Calculated properties

## double perovskite TaYSr$_{2}$O$_{6}$
r²SCAN results
C$_{V}$ at 50 K: 41 J/(mol K)
C$_{V}$ at 100 K: 101 J/(mol K)
C$_{V}$ at 200 K: 171 J/(mol K)
C$_{V}$ at 298 K: 204 J/(mol K)
C$_{V}$ at 600 K: 236 J/(mol K)
C$_{V}$ at 1000 K: 244 J/(mol K)

## VMoS3Se (P1)
PBEsol+DMFT results
linear specific heat coefficient γ: 9.078 mJ/(mol K²)

## Ga$_{3}$CuRh$_{4}$La$_{2}$ (P$\bar{4}$m2)
r²SCAN results
E_above_hull: 41 meV/atom
cohesive energy: 4.96 eV atom⁻¹
density of states at the Fermi energy: 0.46 per eV per atom
γ$_{band}$: 10.9 mJ/(mol K²)
mass density: 8.63 g/cm³

## Ti$_{2}$CoS$_{4}$(100) slab (C2/m), 16.4 Å film
PBEsol+DMFT results
linear specific heat coefficient γ: 23.352 mJ/(mol K²)

## AgZrMg$_{4}$ (P4/mmm)
r²SCAN results
E_above_hull: 26 meV/atom
cohesive energy: 2.64 eV atom⁻¹
density of states at the Fermi energy: 0.46 per eV per atom
γ$_{band}$: 6.48 mJ/(mol K²)
mass density: 3.96 g/cm³

## Hf3ZrO8 (I-42m)
r²SCAN results
S$_{vib}$(50 K): 20 J/(mol K)
S$_{vib}$(100 K): 67 J/(mol K)
S$_{vib}$(200 K): 162 J/(mol K)
S$_{vib}$(298 K): 244 J/(mol K)
S$_{vib}$(600 K): 422 J/(mol K)
S$_{vib}$(1000 K): 568 J/(mol K)

## Cu$_{3}$Al in which Pd and Sn respectively replace 9 of 18 Cu and 1 of 6 Al atoms
r²SCAN results
remark: it fails the test of stability
relative volume of formation: -5.65 %
formation energy: -0.4845 eV/atom
energy above competing phases: 0.0333 eV/atom

## MnPdGe (P-62m)
r²SCAN results
C$_{V}$ at 50 K: 26.1 J/(mol K)
C$_{V}$ at 100 K: 51.9 J/(mol K)
C$_{V}$ at 200 K: 67.5 J/(mol K)
C$_{V}$ at 298 K: 71.4 J/(mol K)
C$_{V}$ at 600 K: 73.8 J/(mol K)
C$_{V}$ at 1000 K: 74.4 J/(mol K)

## TiAu$_{2}$Cs$_{2}$Te$_{4}$ (C222)
r²SCAN+rVV10 results
C$_{V}$ at 50 K: 133.2 J/(mol K)
C$_{V}$ at 100 K: 184.5 J/(mol K)
C$_{V}$ at 200 K: 211.5 J/(mol K)
C$_{V}$ at 298 K: 217.8 J/(mol K)
C$_{V}$ at 600 K: 223.2 J/(mol K)
C$_{V}$ at 1000 K: 224.1 J/(mol K)

## Ga$_{4}$Pd$_{8}$Sr (I4/mmm)
r²SCAN results
E_above_hull: 76 meV/atom
cohesive energy: 4.16 eV atom⁻¹
density of states at the Fermi energy: 0.32 per eV per atom
γ$_{band}$: 9.6 mJ/(mol K²)
mass density: 9.67 g/cm³

## AuPd$_{2}$RhMg$_{4}$ (R$\bar{3}$m)
r²SCAN results
E_above_hull: 24 meV/atom
cohesive energy: 3.62 eV atom⁻¹
density of states at the Fermi energy: 0.42 per eV per atom
γ$_{band}$: 7.84 mJ/(mol K²)
mass density: 8.02 g/cm³
SOC-corrected formation energy: -0.637 eV atom⁻¹

## InNi$_{2}$La$_{2}$ (Pbam)
PBEsol+DMFT at 600 K with a fixed double counting results
smaller of the magnetic-ion shares of the valence and conduction band edge states in DMFT, taken as 0 when no gap exists or a wide band sets it: 0.00 %
electronic heat capacity coefficient by DMFT: 8.5 mJ/(mol K²)
observed: InNi2La2 (P4/mbm): Sommerfeld coefficient 13 mJ/(mol K²) (from 1 to 4 K, from the heat capacity, on single crystals)

## Ti4ZnC3 (P63/mmc)
r²SCAN results
E_above_hull: 28 meV/atom
cohesive energy: 6.21 eV atom⁻¹
density of states at the Fermi energy: 0.25 per eV per atom
γ$_{band}$: 4.72 mJ/(mol K²)
mass density: 5.08 g/cm³

## Ti3Co3GaGe2 (P-62m), double counting: fixed, bands: pbesol, kelvin: 600
PBEsol+DMFT at 600 K with a fixed double counting results
smaller of the magnetic-ion shares of the valence and conduction band edge states in DMFT, taken as 0 when no gap exists or a wide band sets it: 0.00 %
electronic heat capacity coefficient by DMFT: 38.7 mJ/(mol K²)

## Au$_{2}$BaSbAs (P2$_{1}$/m)
r²SCAN+rVV10 results
E_above_hull: 0.0 meV/atom
cohesive energy: 3.81 eV atom⁻¹
density of states at the Fermi energy: 0.38 per eV per atom
γ$_{band}$: 4.45 mJ/(mol K²)
mass density: 9.87 g/cm³
SOC-corrected formation energy: -0.674 eV atom⁻¹

## Ni5Al2Si (Pbam)
r²SCAN results
E_above_hull: 0.0 meV/atom
cohesive energy: 4.95 eV atom⁻¹
density of states at the Fermi energy: 0.60 per eV per atom
γ$_{band}$: 11.36 mJ/(mol K²)
mass density: 7.03 g/cm³

## VTaGe (Imma), -2.4% uniaxial strain along [100]
PBEsol+DMFT results
linear specific heat coefficient γ: 6.423 mJ/(mol K²)

## Co5Si (P4/mmm), (110) surface, 5.4 Å film
PBEsol+DMFT results
linear specific heat coefficient γ: 175.80 mJ/(mol K²)

## Ga$_{2}$Mn$_{3}$O$_{8}$ (C2/m)
r²SCAN+U results
C$_{V}$ at 50 K: 25 J/(mol K)
C$_{V}$ at 100 K: 79 J/(mol K)
C$_{V}$ at 200 K: 177 J/(mol K)
C$_{V}$ at 298 K: 235 J/(mol K)
C$_{V}$ at 600 K: 296 J/(mol K)
C$_{V}$ at 1000 K: 313 J/(mol K)

## Ni$_{4}$MgSi$_{2}$ (I4/mcm)
r²SCAN results
E_above_hull: 85 meV/atom
cohesive energy: 4.68 eV atom⁻¹
density of states at the Fermi energy: 0.45 per eV per atom
γ$_{band}$: 7.42 mJ/(mol K²)
mass density: 6.01 g/cm³

## VAs (Cmcm)
r²SCAN results
S$_{vib}$(50 K): 2.8 J/(mol K)
S$_{vib}$(100 K): 14.2 J/(mol K)
S$_{vib}$(200 K): 38.0 J/(mol K)
S$_{vib}$(298 K): 55.4 J/(mol K)
S$_{vib}$(600 K): 88.8 J/(mol K)
S$_{vib}$(1000 K): 113.8 J/(mol K)

## NiFe$_{3}$ (P4/mmm)
r²SCAN results
E_above_hull: 42 meV/atom
cohesive energy: 4.69 eV atom⁻¹
density of states at the Fermi energy: 0.64 per eV per atom
γ$_{band}$: 6.04 mJ/(mol K²)
mass density: 8.10 g/cm³

## Sn$_{6}$Mn$_{6}$Hf (P6/mmm)
r²SCAN results
E_above_hull: 13 meV/atom
cohesive energy: 3.58 eV atom⁻¹
density of states at the Fermi energy: 0.77 per eV per atom
γ$_{band}$: 23.5 mJ/(mol K²)
mass density: 8.34 g/cm³
SOC-corrected formation energy: -0.093 eV atom⁻¹

## Bi$_{2}$LaLi$_{3}$ (P$\bar{3}$m1)
r²SCAN results
C$_{V}$ at 50 K: 54.6 J/(mol K)
C$_{V}$ at 100 K: 93.0 J/(mol K)
C$_{V}$ at 200 K: 127.2 J/(mol K)
C$_{V}$ at 298 K: 138.0 J/(mol K)
C$_{V}$ at 600 K: 146.4 J/(mol K)
C$_{V}$ at 1000 K: 148.8 J/(mol K)

## Cd(H$_{2}$PO$_{4}$)$_{2}$·2H$_{2}$O (P2$_{1}$/c)
r²SCAN+rVV10 results
S$_{vib}$(50 K): 29 J/(mol K)
S$_{vib}$(100 K): 86 J/(mol K)
S$_{vib}$(200 K): 191 J/(mol K)
S$_{vib}$(298 K): 281 J/(mol K)
S$_{vib}$(600 K): 502 J/(mol K)
S$_{vib}$(1000 K): 708 J/(mol K)

## TiCo2Ge (Fm-3m), -1% biaxial strain in the (110) plane
PBEsol+DMFT results
linear specific heat coefficient γ: 24.256 mJ/(mol K²)

## AlY$_{3}$O (Pm$\bar{3}$m)
r²SCAN, harmonic, at constant volume results
constant-volume heat capacity at 298 K (r2SCAN, harmonic approximation): 114.0 J/(mol K)

## NiPtF2 (R-3m)
r²SCAN+U+rVV10 results
E_above_hull: 539 meV/atom
density of states at the Fermi energy: 0.33 per eV per atom
γ$_{band}$: 3.16 mJ/(mol K²)
mass density: 8.47 g/cm³
SOC-corrected formation energy: -1.187 eV atom⁻¹

## Zn$_{2}$Au$_{3}$Ti (P4/mmm)
PBEsol+DMFT results
linear specific heat coefficient γ: 14.634 mJ/(mol K²)

## CuSn in which Fe and Zn respectively replace 1 of 10 Cu and 3 of 10 Sn atoms
r²SCAN results
remark: it fails the test of stability
relative volume of formation: 0.04 %
formation energy: 0.0528 eV/atom
energy above competing phases: 0.1196 eV/atom

## Sr8Ca2Ag (Immm)
r²SCAN results
E_above_hull: 54 meV/atom
cohesive energy: 1.95 eV atom⁻¹
density of states at the Fermi energy: 0.72 per eV per atom
γ$_{band}$: 18.6 mJ/(mol K²)
mass density: 2.72 g/cm³

## AgV$_{3}$S$_{6}$ (R$\bar{3}$)
PBEsol+DMFT results
linear specific heat coefficient γ: 21.79 mJ/(mol K²)